r2SCAN predicts that Sr2NiPdP2 (space group #187) has a convex hull distance ΔE_hull of 49 meV/atom, a crystal binding energy relative to isolated atoms of 4.20 eV per atom, a D(E_F) of 0.56 per eV per atom, a bare linear specific-heat coefficient γ_b of 7.86 mJ/(mol K²) and a ρ_calc of 5.29 g cm⁻³.
r2SCAN gives CrZr2S4 (space group #12) a convex hull distance ΔE_hull of 8 meV/atom, a crystal binding energy relative to isolated atoms of 5.39 eV per atom, a D(E_F) of 0.28 per eV per atom, a bare linear specific-heat coefficient γ_b of 4.62 mJ/(mol K²) and a ρ_calc of 4.45 g cm⁻³.
r²SCAN+rVV10 gives La2MgAs2 (space group P4/mbm) a convex hull distance ΔE_hull of 126 meV/atom, a crystal binding energy relative to isolated atoms of 4.62 eV per atom, a D(E_F) of 0.12 per eV per atom, a bare linear specific-heat coefficient γ_b of 1.45 mJ/(mol K²) and a ρ_calc of 5.81 g cm⁻³.
r2SCAN predicts that HoCo3Cu2 (space group #191) has a convex hull distance ΔE_hull of 41 meV/atom, a D(E_F) of 0.44 per eV per atom, a bare linear specific-heat coefficient γ_b of 6.18 mJ/(mol K²), a ρ_calc of 9.33 g cm⁻³ and a total magnetization excluding 4f moments of 0.00 μB per formula unit.
PBEsol+DMFT predicts that ordered ScHf0.5Ti0.5RuCo (space group #99) has an electronic specific heat coefficient C_el/T of 4.960 mJ/(mol K²).
r2SCAN predicts that ZnTa2O6 (space group Pbcn) has a heat capacity at 50 K and constant volume of 28.8 J/(mol K), a heat capacity at 100 K and constant volume of 72.0 J/(mol K), a heat capacity at 200 K and constant volume of 135.9 J/(mol K), a heat capacity at 298 K and constant volume of 170.1 J/(mol K), a heat capacity at 600 K and constant volume of 207.0 J/(mol K) and a heat capacity at 1000 K and constant volume of 217.8 J/(mol K).
PBEsol+DMFT predicts that the (111) surface of Rh3Ni (space group Pm-3m) (8.6 Å film) has an electronic specific heat coefficient C_el/T of 44.12 mJ/(mol K²).
r2SCAN gives Zr4GaGe (space group #124) a convex hull distance ΔE_hull of 9 meV/atom, a crystal binding energy relative to isolated atoms of 5.58 eV per atom, a D(E_F) of 0.74 per eV per atom, a bare linear specific-heat coefficient γ_b of 10.50 mJ/(mol K²) and a ρ_calc of 6.95 g cm⁻³.
In experiments on Te (P3121), the linear thermal expansion coefficient is 17 10⁻⁶/K (273 to 373 K, mean linear), the linear thermal expansion coefficient is 27.5 10⁻⁶/K (in the basal plane, 273 to 373 K), the linear thermal expansion coefficient is -1.6 10⁻⁶/K (A8, along c), the Grüneisen parameter is 1.44 (from thermal expansion, bulk modulus and heat capacity) and the heat capacity is 25.6 J/(mol K) (rhombohedral, 300 K). PET-OMAD-S (machine-learned potential) gives Te (space group P3121) a lowest zone-center optical phonon frequency (negative if imaginary) of 78.98 cm-1, a mean coefficient of linear thermal expansion at T = 300 K of -4.101 10⁻⁶/K, a linear thermal expansivity normal to the c-axis at 300 K of 8.942 10⁻⁶/K, a linear thermal expansivity along c at 300 K of -30.19 10⁻⁶/K, a Grüneisen parameter at 300 K of -0.283 and a C_p at 300 K of 24.55 J/(mol K).
PBEsol+DMFT gives HfNi4Au (space group F-43m) an electronic specific heat coefficient C_el/T of 13.776 mJ/(mol K²).
r2SCAN predicts that Sc2Ag (space group #63) has a convex hull distance ΔE_hull of 42 meV/atom, a crystal binding energy relative to isolated atoms of 3.80 eV per atom, a D(E_F) of 1.20 per eV per atom, a bare linear specific-heat coefficient γ_b of 8.49 mJ/(mol K²) and a ρ_calc of 5.09 g cm⁻³.
PBEsol+DMFT predicts that a (001) film of Ti2Co (about 10 Å thick ({100} on the underlying cubic axes)) has an electronic specific heat coefficient C_el/T of 12.396 mJ/(mol K²).
PBEsol+DMFT gives cubic BaMoO3 an electronic specific heat coefficient C_el/T of 8.240 mJ/(mol K²).
r2SCAN predicts that Co5Ga2As (space group #55) has a convex hull distance ΔE_hull of 104 meV/atom, a crystal binding energy relative to isolated atoms of 4.08 eV per atom, a D(E_F) of 0.43 per eV per atom, a bare linear specific-heat coefficient γ_b of 8.16 mJ/(mol K²) and a ρ_calc of 9.10 g cm⁻³.
PBEsol+DMFT gives Nb2SnVS8 (space group #25) an electronic specific heat coefficient C_el/T of 33.52 mJ/(mol K²).
r2SCAN predicts that BaPt (space group #194) has a vibrational entropy S_vib at T = 50 K of 23.0 J/(mol K), a vibrational entropy S_vib at T = 100 K of 50.4 J/(mol K), a vibrational entropy S_vib at T = 200 K of 83.0 J/(mol K), a vibrational entropy S_vib at T = 298 K of 102.4 J/(mol K), a vibrational entropy S_vib at T = 600 K of 137.2 J/(mol K) and a vibrational entropy S_vib at T = 1000 K of 162.6 J/(mol K).
a learned potential, harmonic, on a structure that the potential relaxed and DFT didn't predicts that Ca2In2S5 (space group #164) has a first phononic band gap edge ratio from a machine-learned interatomic potential (upper/lower, 1 when there is no gap) of 1.13, a zero-point energy from a machine-learned potential of 38.0 meV/atom and a harmonic lattice entropy at 298 K from ML force field phonons of 271.8 J/(mol K).
r2SCAN gives ScCoP (space group #11) a convex hull distance ΔE_hull of 25 meV/atom, a crystal binding energy relative to isolated atoms of 5.17 eV per atom, a D(E_F) of 0.38 per eV per atom, a bare linear specific-heat coefficient γ_b of 2.73 mJ/(mol K²) and a ρ_calc of 5.46 g cm⁻³.
PBEsol+DMFT gives NiAs-type vanadium(II) sulfide (VS) (space group #194) (pressurized to 2.5 GPa) an electronic specific heat coefficient C_el/T of 6.222 mJ/(mol K²).
PBEsol+DMFT predicts that the (110) surface of CoPt (space group #129) (thickness t = 7.6 Å) has an electronic specific heat coefficient C_el/T of 72.36 mJ/(mol K²).
r2SCAN predicts that TaV (space group #63) has a convex hull distance ΔE_hull of 40 meV/atom, a crystal binding energy relative to isolated atoms of 6.38 eV per atom, a D(E_F) of 0.70 per eV per atom, a bare linear specific-heat coefficient γ_b of 3.30 mJ/(mol K²), a ρ_calc of 12.16 g cm⁻³ and a formation energy E_f calculated with spin–orbit coupling (SOC) of -0.072 eV per atom.
r²SCAN, harmonic, at constant volume gives dreyerite (bismuth vanadium tetraoxide) (BiVO4) a C_V(298 K) from r2SCAN harmonic phonons of 115.8 J/(mol K).
r2SCAN gives ZrTaNb (space group #107) a convex hull distance ΔE_hull of 86 meV/atom, a crystal binding energy relative to isolated atoms of 6.61 eV per atom, a D(E_F) of 1.25 per eV per atom, a bare linear specific-heat coefficient γ_b of 8.85 mJ/(mol K²), a ρ_calc of 10.24 g cm⁻³ and a formation energy E_f calculated with spin–orbit coupling (SOC) of 0.081 eV per atom.
r²SCAN+U predicts that Mn2ScInO6 (space group R3) has a vibrational entropy S_vib at T = 50 K of 7 J/(mol K), a vibrational entropy S_vib at T = 100 K of 35 J/(mol K), a vibrational entropy S_vib at T = 200 K of 111 J/(mol K), a vibrational entropy S_vib at T = 298 K of 180 J/(mol K), a vibrational entropy S_vib at T = 600 K of 332 J/(mol K) and a vibrational entropy S_vib at T = 1000 K of 454 J/(mol K).
r2SCAN predicts that Ba2Zn2ClF7 (space group #11) has a vibrational entropy S_vib at T = 50 K of 38 J/(mol K), a vibrational entropy S_vib at T = 100 K of 119 J/(mol K), a vibrational entropy S_vib at T = 200 K of 262 J/(mol K), a vibrational entropy S_vib at T = 298 K of 364 J/(mol K), a vibrational entropy S_vib at T = 600 K of 562 J/(mol K) and a vibrational entropy S_vib at T = 1000 K of 713 J/(mol K).
r2SCAN predicts that Cs2Co3S4 (space group #72) has a vibrational entropy S_vib at T = 50 K of 48.6 J/(mol K), a vibrational entropy S_vib at T = 100 K of 122.4 J/(mol K), a vibrational entropy S_vib at T = 200 K of 239.4 J/(mol K), a vibrational entropy S_vib at T = 298 K of 319.5 J/(mol K), a vibrational entropy S_vib at T = 600 K of 470.7 J/(mol K) and a vibrational entropy S_vib at T = 1000 K of 583.2 J/(mol K).
r2SCAN predicts that YFe4Si6 (space group #121) has a convex hull distance ΔE_hull of 115 meV/atom, a crystal binding energy relative to isolated atoms of 4.92 eV per atom, a D(E_F) of 0.04 per eV per atom, a bare linear specific-heat coefficient γ_b of 0.9 mJ/(mol K²) and a ρ_calc of 5.29 g cm⁻³.
r2SCAN predicts that LaZrPd2 (space group #123) has a convex hull distance ΔE_hull of 84 meV/atom, a crystal binding energy relative to isolated atoms of 5.13 eV per atom, a D(E_F) of 0.84 per eV per atom, a bare linear specific-heat coefficient γ_b of 7.96 mJ/(mol K²) and a ρ_calc of 8.54 g cm⁻³.
PBEsol+DMFT gives WTi3 (space group #65) an electronic specific heat coefficient C_el/T of 22.696 mJ/(mol K²).
r2SCAN predicts that Rb2Sc(IO3)6 (space group #148) has a convex hull distance ΔE_hull of 29 meV/atom, a crystal binding energy relative to isolated atoms of 3.24 eV per atom, a D(E_F) of 0.35 per eV per atom, a bare linear specific-heat coefficient γ_b of 22.4 mJ/(mol K²), a ρ_calc of 4.71 g cm⁻³ and a formation energy E_f calculated with spin–orbit coupling (SOC) of -0.851 eV per atom.
r2SCAN predicts that Y2CoSn2 (space group C2/m) has a convex hull distance ΔE_hull of 62 meV/atom, a crystal binding energy relative to isolated atoms of 4.52 eV per atom, a D(E_F) of 0.42 per eV per atom, a bare linear specific-heat coefficient γ_b of 4.90 mJ/(mol K²), a ρ_calc of 6.71 g cm⁻³ and a formation energy E_f calculated with spin–orbit coupling (SOC) of -0.622 eV per atom.
Experimentally, InSe (P63/mmc) has a heat capacity of 49.42 J/(mol K) (298.15 K, adiabatic calorimetry). r²SCAN+rVV10 gives beta-indium(II) selenide (InSe) a heat capacity at 50 K and constant volume of 21.0 J/(mol K), a heat capacity at 100 K and constant volume of 36.4 J/(mol K), a heat capacity at 200 K and constant volume of 45.6 J/(mol K), a heat capacity at 298 K and constant volume of 47.8 J/(mol K), a heat capacity at 600 K and constant volume of 49.4 J/(mol K) and a heat capacity at 1000 K and constant volume of 49.8 J/(mol K).